At the r2SCAN+rVV10 level, the (010) surface of Ba2ThS4 (space group Pbam) shows a surface energy of 0.73 J/m².
At the HSE06 level, H on O's site in amorphous In2O3 (mean over sites, Fermi level at the valence band's top, against H2 molecules and O2 molecules) (remark: this method failed its lab check; a learned potential made the glass) shows a formation energy (charge +1) of 0.25 eV.
According to r2SCAN, monoclinic La3Ni2 (space group C2/m) has a volume of 26.0 Å³ per atom.
At the r2SCAN level, tetragonal Sr2Cu3AgSn4 (space group P-4m2) shows an interband ε2 (3 eV) of 11 and an interband ε2 (5 eV) of 5.4.
At the r2SCAN level, monoclinic Na2Cu2MgSe4 (space group C2/m) shows an energy of formation of -0.81 eV per atom.
According to PBE0, BaIn2O4 (space group P21/c) (on the r2SCAN structure) has a calculated least direct gap of 3.40 eV. Measurements on it find a band gap of 2.8 eV (monoclinic, powder, diffuse reflectance).
According to r2SCAN, orthorhombic Y3Zn9Si2 (space group Immm) has a field gradient Vzz (Si) of 2.94 ×10²¹ V/m² and a field gradient's asymmetry (Si) of 0.14.
At the r2SCAN with spin–orbit coupling level, mobile holes (h⁺) in triclinic ordered Ge0.3125Si0.6875 (space group P1) (remark: The undoped crystal's own electrons and holes change the coefficient by 10 μV/K or more up to 10¹⁹ per cm³ at 900 K, and the second set's often at heavier doping and lower temperature too. Those values hang on the gap, and on giving electrons and holes the same relaxation time. r2SCAN usually makes a gap too narrow. HSE06 gives these bands a gap of 1.03 eV) shows a Seebeck coefficient at 900 K (doping 1e+18 per cm³) of 176 μV/K, a Seebeck coefficient at 900 K (doping 1e+19 per cm³) of 416 μV/K, a Seebeck coefficient at 900 K (doping 1e+20 per cm³) of 246 μV/K and a Seebeck coefficient at 900 K (doping 1e+21 per cm³) of 80 μV/K.
According to r2SCAN, the (100) surface of orthorhombic Sr2Si (space group Pnma) (ending in Sr over Sr and 2 Si, from the bulk band edges) has a surface electron affinity of 1.61 eV.
According to PBEsol, tetragonal Zr4NiP (space group P4/mcc) has a calculated band gap of 0.00 eV.
According to r2SCAN+rVV10, Bi3AsSe3 (space group P21/m) has a mean Bader basin volume (Bi) of 25.0 Å³, a mean Bader basin volume (As) of 27.8 Å³ and a mean Bader basin volume (Se) of 34.8 Å³.
At the r2SCAN level, tetragonal ordered Ba0.75Ca0.25B6 (space group P4/mmm) shows an elastic constant (C11) of 410 GPa, an elastic constant (C12) of 22.1 GPa, an elastic constant (C13) of 22.6 GPa, an elastic constant (C33) of 407 GPa, an elastic constant (C44) of 87.4 GPa and an elastic constant (C66) of 100 GPa.
According to r2SCAN, largely disordered Al3Ru/a-Al2O3, with 2 O/nm² at the interface (remark: a learned potential made the glass; this method failed its lab check) has an effective work function of 3.768 eV.
At the r2SCAN+rVV10 with HSE06 band edges level, the CaO2H2(0001) (P-3m1)/YNiBi(110) (F-43m) heterointerface shows a valence offset (film less substrate) of -5.29 eV and a conduction offset (film less substrate) of 0.63 eV.
According to HSE06, a N_O-V_O pair in ordered Hf0.5Zr0.5O2 (space group Pc) (chemically ordered alloy) (remark: the host may rearrange around N_O–v_O(+7); N_O–v_O(+7) may not be converged; the host may rearrange around N_O(+7); N_O(+7) may not be converged; a level of N_O–v_O may be missing) has a binding energy (positive if they attract) (Fermi level at the host's own trapped hole's level) of -0.77 eV.
At the r2SCAN+D4 level, the (0001) surface of Sb4As2Te3 (space group P-3m1) shows a surface ionization energy of 4.65 eV.
According to PBE0, of the electrons alone, at long wavelengths, tetragonal sodium tetrafluoroaurate(III) (space group I4/mcm) has a birefringence of 0.038 and a refractive index of 1.512.
According to PBEsol, BaSrPdAg (space group Amm2) (+2% biaxial strain in the (001) plane, other dimensions held) has a lowest optical phonon at the zone centre (negative if imaginary) of 60.44 cm⁻¹.
According to r2SCAN, hexagonal Y3Rh9Ga3Si2 (space group P-62m) has a field gradient Vzz (Y) of 6.06 ×10²¹ V/m², a field gradient's asymmetry (Y) of 0.22, a field gradient Vzz (Ga) of 2.62 ×10²¹ V/m², a field gradient's asymmetry (Ga) of 0.16, a quadrupole coupling size (Ga) of 10.8 MHz and a highest NQR line (Ga) of 5.44 MHz.
At the HSE06 level, monoclinic AgZrGe2O7 (space group C2) shows a sizes of the largest moments within atomic spheres (Ag) of 0.53 μB.
At the r2SCAN level, the (001) surface plane of monoclinic Ta7Mo (space group C2/m) (Ta-terminated, with Ta and Ta beneath) shows a work function of 3.68 eV.
At the r2SCAN level, the (10-11) surface plane of rhombohedral NiPd (space group R-3m) shows a surface energy of 1.92 J/m².
At the r2SCAN level, cubic NbCoNi4 (space group F-43m) shows a field gradient Vzz (Nb) of 0.00 ×10²¹ V/m², a field gradient Vzz (Co) of 0.00 ×10²¹ V/m², a field gradient Vzz (Ni) of -1.64 ×10²¹ V/m², a field gradient's asymmetry (Ni) of 0.00, a quadrupole coupling size (Ni) of 6.43 MHz and a highest NQR line (Ni) of 3.22 MHz.
According to r2SCAN, monoclinic InTa3N6 (space group P21/m) has an energy of formation of -0.81 eV per atom.